Computed values

GeSi3C [P1], B_C defect (next to 3 Ge and 1 Si), on 1 of 6 sublattice sites by r²SCAN (remark: doubtful: it includes the strain energy of another functional's geometry) => substitution energy -0.6 eV
CaLuCuTe3 [R3m] by r²SCAN => net moment 0.0 μB/atom
A15 Ti3Sb by RPBE => energy of formation -0.3 eV/atom
rock-salt LiCl, (1 1 0) surface, t_film = 9.0 Å by PBEsol (remark: doubtful) => shortest distance between two atoms 2.357 Å
VCo3Ni [Cm], double counting: fixed, kelvin: 600 by PBEsol+DMFT at 600 K with a fixed double counting, paramagnetic => paramagnet's gap by DMFT 0.0 eV, mass enhancement by DMFT 1.7, electronic heat capacity coefficient γ by DMFT, per formula unit 40.2 mJ/(mol K²), paramagnet's largest lasting local moment along one axis by DMFT 0.5 μB, largest instantaneous local moment along one axis by DMFT 1.88 μB
AuNi2Si [Fm-3m] by LDA (VWN) => density of states within about 0.2 eV of the Fermi level 0.514 states/eV per atom, mean Fermi velocity 6.505 10⁵ m/s
SrIBr [Pnma] by r²SCAN => bulk modulus 30 GPa
tetragonal PdF2 by LAK => density of states within about 0.2 eV of the Fermi level 0.798 states/eV per atom
KH2PO4 [Fdd2] by r2SCAN+rVV10 => depth of the polar well 8.5 meV per atom, barrier to reversing the polarisation 8.5 meV per atom
cubic Laves phase SrAl2 by PET-OMAD-S (machine-learned potential) => longitudinal speed of sound in a polycrystal 5.323 km/s, transverse speed of sound in a polycrystal 3.235 km/s, elastic Debye temperature 374.6 K
wurtzite SiC, under uniaxial strain of +1.2% in the [0001] direction by PET-MAD-S 1.6 (machine-learned potential) => volume 10 Å³/atom; vs expt.: unstrained SiC (P63mc): volume = 10.34 Å³/atom (diffraction)
Ge3Si3N8 [P31c] by HSE06 => theoretical smallest direct gap 5.251 eV
ScZnAlO4 [R3m], biaxial ε∥ = -2%, (0001) plane by vdW-DF-cx => theoretical smallest direct gap 3.397 eV
CsLuCdTe3 [Cmcm] by r²SCAN => theoretical least direct gap 1.94 eV
Cs2TlBiCl6 [P2_1/c] by r2SCAN+rVV10 => theoretical band gap 2.7 eV
LiF [Fm-3m], at 3 GPa by GW (G₀W₀@PBEsol) => theoretical smallest direct gap 13.86 eV; vs expt.: LiF (Fm-3m) at ambient pressure: band gap = 14.2 eV (single crystal, direct)
SrPdF6 [R-3m] by r2SCAN+rVV10 => volume 13 Å³/atom
scheelite-type AgReO4 by r2SCANh => theoretical least direct gap 3.52 eV, theoretical band gap with spin-orbit coupling 3.32 eV, density 7.11 g/cm³, energy above competing phases -162 meV/atom; vs expt.: density = 7.05 g/cm³ (298 K)
Li2PdAs2 [I4_1/amd] by r²SCAN => net moment 0.0 μB/atom
Hg4Te3S [P-43m] by PBE => volume 34 Å³/atom
AlVSe4 [I-4] by PET-OMat-S (machine-learned potential) => elastic constant C44 10.71 GPa
ReAlSi [Cmcm] by r²SCAN => energy of formation -0.5 eV/atom
Nb2Bi [I4/mmm] by r²SCAN => net moment 0.0 μB/atom
La2YZr2Si4 [Pc] by r²SCAN => volume 23 Å³/atom